First-principles data

With r²SCAN+rVV10, we obtain for gadolinium(II) oxide [P3m1, no. 156] a volumetric mass density of 8.29 g/cc, a signed distance to the hull of all other phases (positive above) of 38 meV per atom, a cohesion energy of 6.67 eV/atom and an electronic DOS g(EF) of 0.13 per eV per atom.
Calculations on C10F4N4S4 [P21/c, no. 14] with HSE03 yield a conduction-band effective mass of 4.69 m0.
Calculations on K6Au2HgO [C2/m] with r²SCAN yield a N_5d(EF) of Au in states/(eV·Au atom) of 0.016, a N_5d(EF) of Hg in states/(eV·Hg atom) of 0.005 and a N_2p(EF) of O in states/(eV·O atom) of 0.14.
With r²SCAN+rVV10 with HSE06 band edges, we obtain for O incorporated on the Sb sublattice in CdAlSbTe [R3m, no. 160] (in the growth regime where the defect forms most readily) an E_f(q = +1, EF = E_VBM) of 2.74 eV, an E_f(q = 0, EF = E_VBM) of 3.81 eV, an E_f(q = -1, EF = E_VBM) of 4.05 eV, an E_f(q = -2, EF = E_VBM) of 5.92 eV and an E_f(q = -3, EF = E_VBM) of 7.75 eV.
Calculations on the sodium thallium iridium chloride NaTl2IrCl6 [Fm-3m, no. 225] with r²SCAN+rVV10 yield a number of electrons in occupied 6s states per Tl atom of 2.0, a centroid of the occupied Tl 6s PDOS (E_VBM = 0) of -3.89 eV, a number of electrons in occupied 6p states per Tl atom of 0.7, a number of electrons in occupied 5d states per Ir atom of 7.4, a centroid of the occupied Ir 5d PDOS (E_VBM = 0) of -2.27 eV and a number of electrons in occupied 3p states per Cl atom of 5.4.
With r²SCAN, we obtain for the (150) surface plane of calcium lanthanum germanide CaLaGe3 [Cmcm, no. 63] a work function φ of 3.05 eV.
Calculations on β-gallium sesquioxide [C2/m, no. 12] (with r2SCAN cell and atomic positions) with evGW0 yield a theoretical minimum direct band gap of 5.21 eV. When it is measured, the smallest direct gap is 4.9 eV (β, ARPES).
Calculations on FrSr(BH4)3 [P21212, no. 18] with HSE06 yield a theoretical bandgap energy of 7.03 eV.
With r²SCAN+rVV10, we obtain for C22H26F4I2N4O2 [P-1, no. 2] an elastic tensor component C24 of 2.9 GPa, an elastic tensor component C25 of -1.6 GPa, an elastic tensor component C26 of 0.8 GPa, an elastic tensor component C34 of -0.7 GPa, an elastic tensor component C35 of 4.6 GPa and an elastic tensor component C36 of -2.0 GPa.
With r²SCAN, we obtain for the cerium actinium beryllium nitride CeAcBeN3 [P21/m, no. 11] a ΔE_hull of 0.0 meV per atom, a cohesion energy of 5.67 eV/atom, a volumetric mass density of 7.54 g/cc and a formation energy per atom including spin-orbit coupling of -1.389 eV/atom.
With r²SCAN+U, we obtain for MgV2O2F6 [P1] (at 600 K) a phonon thermal conductivity of 1.9 W m⁻¹ K⁻¹, a lattice contribution to thermal conductivity in the isotopically pure limit of 1.9 W m⁻¹ K⁻¹, a phonon thermal conductivity κph in grains of size 100 nm of 1.8 W m⁻¹ K⁻¹, a lattice thermal diffusivity (D_lat) of 0.68 mm²/s, a ρc_v of 2.85 MJ/(m³ K) and a heat-capacity-weighted phonon–phonon linewidth in per cent of frequency of 6.6.
With r²SCAN+rVV10, we obtain for intermetallic RbKPb2Bi2 [Imm2, no. 44] an average QTAIM atomic volume of Rb of 29.5 Å3, an average QTAIM atomic volume of K of 24.4 Å3, an average QTAIM atomic volume of Pb of 38.9 Å3 and an average QTAIM atomic volume of Bi of 44.0 Å3.
Calculations on intermetallic Pd2Pt3Ni2 [I4mm, no. 107] with PBEsol yield an E_f of -0.01 eV/atom.
With r²SCAN, we obtain for Ni2CuGa [P4/mmm] (+4.5% shear strain between [110] and [001]) a theoretical bandgap energy of 0.00 eV.
With PET-OMat-S (machine-learned potential), we obtain for intermetallic TaNbAu2 [P4/mmm, no. 123] a bulk modulus B0 of 181 GPa.
With r²SCAN+rVV10, we obtain for the rubidium lead mercury bromide RbPbHgBr5 [C2/c, no. 15] a ⟨q_Bader⟩(Rb) of 0.87 e, a ⟨q_Bader⟩(Pb) of 1.21 e, a ⟨q_Bader⟩(Hg) of 0.71 e and a ⟨q_Bader⟩(Br) of -0.56 e.
Calculations on positive charge carriers (holes) in lanthanum iridium boride LaIr4B4 [P42/n, no. 86] with HSE06 + spin-orbit coupling yield a Seebeck coefficient α for a doping density of 1e+18/cm³ at 900 K of 13 uV/K, a Seebeck coefficient α for a doping density of 1e+19/cm³ at 900 K of 13 uV/K, a Seebeck coefficient α for a doping density of 1e+20/cm³ at 900 K of 13 uV/K and a Seebeck coefficient α for a doping density of 1e+21/cm³ at 900 K of 13 uV/K.
With RPBE, we obtain for the (10-12) surface plane of intermetallic Lu2Co3Ga [P63/mmc, no. 194] a RPBE E_ads(N2, molecular) of -0.65 eV.
Calculations on positive charge carriers (holes) in copper tin oxide Cu2SnO3 [Imm2, no. 44] with r²SCAN + spin-orbit coupling (remark: The undoped crystal's own electrons and holes change the coefficient by 10 μV/K or more up to 10²¹ per cm³ at 300 K, up to 10²¹ at 600 K and up to 10²¹ at 900 K, and the second set's often at heavier doping and lower temperature too. Those values, of which some even have their sign reversed, hang on the overlap, and on giving electrons and holes the same relaxation time. r2SCAN can close a real gap. HSE06 gives these bands no gap) yield a Seebeck coefficient α for a doping density of 1e+18/cm³ at 600 K of -15 uV/K, a Seebeck coefficient α for a doping density of 1e+19/cm³ at 600 K of -14 uV/K, a Seebeck coefficient α for a doping density of 1e+20/cm³ at 600 K of -8 uV/K and a Seebeck coefficient α for a doping density of 1e+21/cm³ at 600 K of 45 uV/K.
With PBEsol, we obtain for Tl2Te3 [Cc] an E_f of -0.12 eV/atom. In experiments on Tl2Te3 (C2/c), the formation enthalpy is -90.2 kJ/mol (at 298 K, by electromotive force measurements).
Calculations on trigonal lithium metaniobate with r²SCAN yield a volume per atom of 10.6 Å^3/atom. Measurements on LiNbO3 (R3c) find a volume of 10.62 Å³/atom (293 K, diffraction).
With r²SCAN, we obtain for La2Zn3Al [Fmmm] a bulk modulus under hydrostatic loading of 54.2 GPa.
Calculations on PrB6 (111)/HfRu (111) with r²SCAN+rVV10 yield a work of interfacial separation of 3.03 J/m^2, a shortest interfacial contact distance of 2.12 Å and a contact potential difference of -0.28 eV.
Calculations on aluminum(III) oxide [R-3, no. 148] with r²SCAN yield an effective mass of conduction electrons within the a–b plane of 0.40 m0 and a conduction-band effective mass along c of 0.43 m0.
Calculations on intermetallic Y2FeRhAl4 [Amm2, no. 38] with r²SCAN yield a N_4d(EF) of Y in states/(eV·Y atom) of 0.83, a N_3d(EF) of Fe in states/(eV·Fe atom) of 0.95, a N_4d(EF) of Rh in states/(eV·Rh atom) of 0.40 and a N_3p(EF) of Al in states/(eV·Al atom) of 0.42.
With r²SCAN, we obtain for RhPTe [P21/c, no. 14] a ΔE_hull of 16 meV per atom, a cohesion energy of 4.29 eV/atom, a volumetric mass density of 7.51 g/cc and a formation energy per atom including spin-orbit coupling of -0.587 eV/atom.
With r²SCAN+rVV10, we obtain for the francium potassium bromide FrKBr2 [R-3m, no. 166] a ΔE(VB1–VB2) of 0.00 eV.
Calculations on intermetallic HoCd3Pb [Cmmm, no. 65] with r²SCAN yield an E_f of -0.30 eV/atom.
Calculations on the cerium nickel palladium germanide Ce2NiPdGe4 [Amm2, no. 38] with r²SCAN yield an abs(CQ) for Pd of 34.3 MHz and a highest nuclear quadrupole resonance frequency of palladium of 10.2 MHz.
Calculations on the calcium indium arsenide CaIn2As2 [P63/mmc, no. 194] with r²SCAN+rVV10 yield an elastic tensor component C11 of 106 GPa, an elastic tensor component C12 of 30.4 GPa, an elastic tensor component C13 of 30.5 GPa, an elastic tensor component C33 of 102 GPa and an elastic tensor component C44 of 30.7 GPa.
Calculations on the copper titanium oxide Cu3TiO4 [P21/c, no. 14] with r²SCAN+U shifted to the HSE06 gap yield a theoretical absorption onset energy minus bandgap of 0.07 eV, an E_onset (direct absorption, α = 10/μm) of 2.35 eV, a direct absorption coefficient at 589 nm of 0.00 per μm and an ideal solar cell efficiency η (thickness L = 0.5 μm, direct absorption) of 16.3 %.
Calculations on negative charge carriers (e⁻) in tetragonal bismuth(III) oxybromide with HSE06 + spin-orbit coupling yield a Seebeck coefficient α for a doping density of 1e+18/cm³ at 600 K of -514 uV/K, a Seebeck coefficient α for a doping density of 1e+19/cm³ at 600 K of -318 uV/K, a Seebeck coefficient α for a doping density of 1e+20/cm³ at 600 K of -146 uV/K and a Seebeck coefficient α for a doping density of 1e+21/cm³ at 600 K of -38 uV/K.